| formula | space group | case | functional | remark | calculated band gap [eV] | experiment |
|---|---|---|---|---|---|---|
| C6Cl2N4S2 | P21/c | at 4 GPa | DD-RSH-CAM | - | 2.21 | - |
| Fe-Pd-Au compound FePd2Au | #123 | - | DFT-r2SCAN | - | 0.00 | - |
| magnesium vanadium oxide (Mg2V2O7) | #12 | - | DFT-r2SCAN | - | 2.86 | - |
| AuBi | Cmcm | - | DFT-r2SCAN | - | 0.00 | - |
| cesium neptunium plutonium selenide (Cs2NpPu2Se6) | #12 | - | DFT-HSE06 | - | 1.76 | - |
| ruthenium tantalum sulfide (RuTa3S8) | #44 | - | DFT-r2SCAN | - | 0.00 | - |
| lithium indium sulfide (LiInS) | #129 | - | DFT-HSE06 | - | 0.73 | - |
| calcium molybdenum oxide (CaMoO3) | #2 | - | DFT-HSE06 | - | 1.39 | - |
| copper mercury chloride (Cu2HgCl4) | #111 | - | DFT-HSE06 | - | 1.48 | - |
| Na3Ce2YSe6 | C2/m | - | DFT-HSE06 | - | 2.86 | - |
| Ra-Pt compound Ra2Pt | #164 | - | r²SCAN+rVV10 | - | 0.00 | - |
| ordered IrGe0.5Si0.5 | #11 | - | DFT-r2SCAN | - | 0.00 | - |
| indium aluminum sulfide (InAlS3) | #36 | - | DFT-HSE06 | - | 3.01 | - |
| CrVO4-type GaPO4 | Cmcm | on the lattice of AlPO4 | GW (G0W0@r²SCAN) | - | 6.70 | unstrained GaPO4 (P3121): band gap 7.1 eV |
| lanthanum neodymium chloride (LaNdCl6) | #174 | - | DFT-HSE06 | 4f levels left out | 5.69 | - |
| ClFN2Sr4 | #166 | - | DFT-HSE06 | - | 2.73 | - |
| strontium gold germanide (SrAu6Ge2) | #123 | - | DFT-HSE06 | - | 0.00 | - |
| strontium magnesium oxide (SrMgO4) | #5 | +1.5% equibiaxial strain in (100) | AM05 | - | 2.82 | - |
| In3NO3 | #46 | - | DFT-HSE06 | - | 0.59 | - |
| Ru-Mo-Cu compound RuMo5Cu2 | #187 | at the lattice parameters of RuCo5Cu2 | DFT-PBEsol | - | 0.00 | - |
| rubidium potassium ruthenium oxide (RbK2RuO4) | #82 | - | DFT-HSE06 | - | 2.31 | - |
| lead magnesium osmium oxide (PbMgOsO6) | #149 | - | DFT-HSE06 | - | 0.00 | - |
| KCuMnSe2S | Cmcm | - | DFT-r2SCAN | - | 0.00 | - |
| Au-Cu compound Au3Cu | #65 | - | optB88-vdW | - | 0.00 | Au3Cu (ordered L1_2, Pm-3m): band gap 0 eV (metallic, no gap) |
| sodium calcium neptunium oxide (Na2CaNpO4) | #10 | - | DFT-HSE06 | - | 3.07 | - |
| Al2GaInMn2Se2Te6 | #6 | - | DFT-HSE06 | - | 1.11 | - |
| cadmium lanthanum manganese oxide (CdLa2MnO6) | #148 | at the lattice parameters of MgLa2MnO6 | vdW-DF-cx | - | 1.76 | - |
| Ba2ZnSi2O7 | C2/c | - | B3LYP | - | 6.07 | - |
| Tl3InCr2Se6 | C2/m | - | DFT-HSE06 | - | 0.00 | - |
| sodium magnesium cobalt oxide (Na3Mg2CoO6) | #12 | - | DFT-HSE06 | - | 2.13 | - |
| rubidium platinum phosphide (Rb2PtP2) | #63 | - | r²SCAN+rVV10 | - | 0.78 | - |
| BaGe3O9Sn | #188 | - | GW (G0W0@r²SCAN) | - | 5.88 | - |